Simulation summary

## Co4MnVS8 (space group R3m)
PBEsol+DMFT results
largest lasting magnetic moment of any d shell in the paramagnetic regime: 1.862 μB
max. instantaneous d moment: 2.573 μB

## silver copper aluminum selenide AgCuAl2Se4 (space group I-42m, #121)
PET-OMat-S+D3(BJ) (machine-learned potential) results
wavenumber of the lowest-lying optical phonon at the Brillouin zone centre (negative if imaginary): 46.76 cm-1
direction-averaged lattice contribution to the thermal conductivity at 300 K: 1.511 W/m·K
κ_ph(300 K) perpendicular to the c axis: 1.788 W/m·K
phonon thermal conductivity along the c-axis at 300 K: 0.958 W/m·K
directionally averaged lattice thermal conductivity at 300 K without isotope scattering: 1.523 W/m·K

## C15H18ClNO4S (space group P21, #4)
DFT-HSE06 results
theoretical minimum direct band gap: 4.96 eV
theoretical band gap with SOC: 4.96 eV

## CdS1−xSex (x = 0.9375)/HgxCd1−xSe (x = 0.3125) heterojunction, strained to GaSb (001)
HSE06 with spin–orbit coupling results
conduction band discontinuity ΔE_c (positive if higher in Hg0.3125Cd0.6875Se): -0.386 eV
valence band discontinuity ΔE_v (positive if higher in CdS0.0625Se0.9375): -0.221 eV
theoretical bandgap of CdS0.0625Se0.9375: 1.412 eV
theoretical bandgap of Hg0.3125Cd0.6875Se: 0.804 eV

## Sr-Zn-Bi compound Sr2ZnBi2 (space group Cmc21, #36)
r²SCAN+rVV10 results
mean atoms-in-molecules (AIM) charge on Sr: 1.38 e
mean atoms-in-molecules (AIM) charge on Zn: 0.09 e
mean atoms-in-molecules (AIM) charge on Bi: -1.43 e

## In5As2Sb3 (space group Imm2, #44), (001) in-plane biaxial strain of -1.5%
DFT-PBEsol results
ΔE vs. the undeformed cell: 2.938 meV per atom
mean in-plane stress σ_∥ (positive = tensile): -0.999 GPa

## Ti-Ta-Al compound TiTaAl2 (space group Pmmm, #47)
DFT-PBEsol results
speed of sound (shear waves, polycrystal): 3.119 km/s
Debye characteristic temperature from elastic data: 410.5 K

## sodium mercury phosphide Na4HgP2 (space group R-3m, #166), substitutional O impurity at the P site
r²SCAN+rVV10 with HSE06 band edges results
remark: further charges may be stable
(+1/-1) defect level above the top of the valence band: 1.01 eV
(+1/-1) defect level below the bottom of the conduction band: 0.58 eV

## silver mercury gallium sulfide AgHg2GaS4 (space group I-42m, #121), Hg vacancy, at the allowed chemical potentials that minimize its formation energy
r²SCAN with HSE06 band edges results
remark: further charges may be stable
defect formation energy ΔH_D,q (q = +4, E_F = E_V): 0.59 eV
defect formation energy ΔH_D,q (q = +2, E_F = E_V): 0.78 eV
defect formation energy ΔH_D,q (q = 0, E_F = E_V): 1.73 eV
defect formation energy ΔH_D,q (q = -1, E_F = E_V): 2.20 eV
defect formation energy ΔH_D,q (q = -2, E_F = E_V): 2.70 eV

## TaSb3O8 (space group Pc, #7)
r²SCAN+rVV10 results
total magnetic moment per atom: 0.00 μB/atom

## CaLuO(BO3) (space group Pnma, #62)
DFT-r2SCAN results
rms vibrational amplitude of Ca in the a direction at 298 K: 0.073 Å
rms vibrational amplitude of Ca in the b direction at 298 K: 0.079 Å
root-mean-square displacement of calcium along the c axis at 298 K: 0.085 Å
rms vibrational amplitude of Lu in the a direction at 298 K: 0.066 Å
rms vibrational amplitude of Lu in the b direction at 298 K: 0.065 Å
root-mean-square displacement of lutetium along the c axis at 298 K: 0.074 Å

## CuHg2GaSe4 (space group I-42m)
PET-OMat-S (machine-learned potential) results
wavenumber of the lowest-lying optical phonon at the Brillouin zone centre (negative if imaginary): 30.21 cm-1

## Ir(001) bonded to Sr-terminated SrHfO3(101)
r²SCAN+rVV10 results
remark: this method failed a lab check: a work of adhesion's change between two substrates
separation work: 1.47 J/m2
min(W_sep, 2γ_metal): 1.47 J/m2
contact angle θ: 126 °

## cubic PbTiO3 (space group Pm-3m)
DFT-PBEsol results
atomic volume: 12.0 Å^3/atom
measured: PbTiO3 (P4mm): volume 12.62 Å³/atom (298 K, diffraction)

## barium silver silicide Ba2AgSi3 (space group Fddd, #70), substitutional Ga impurity at the Si site, Wyckoff position 32h (0.11, 0.3, 0.88)
r²SCAN with HSE06 band edges results
acceptor ionization energy (0/-1): 0.06 eV
(0/-1) defect level below the bottom of the conduction band: 0.11 eV

## magnesium mercury telluride MgHgTe2 (space group I-42d, #122), temperature: 300
r²SCAN+rVV10 results
phonon thermal conductivity κ_ph in the direction where it is highest, from the Boltzmann equation with r2SCAN at 300 K: 0.73 W/m·K
isotopically pure average lattice thermal conductivity at 300 K (r2SCAN, BTE): 0.69 W/m·K
four-phonon scattering fraction for heat-carrying modes at 300 K from the Boltzmann transport equation with r2SCAN: 32.5 %
cutoff MFP giving half of the total lattice thermal conductivity at 300 K by the BTE with the r2SCAN meta-GGA: 24.8 nm
a-axis lattice thermal conductivity at 300 K (r2SCAN, phonon BTE): 0.66 W/m·K
κ_ph(300 K) parallel to b from the Peierls–Boltzmann equation at the r²SCAN level: 0.66 W/m·K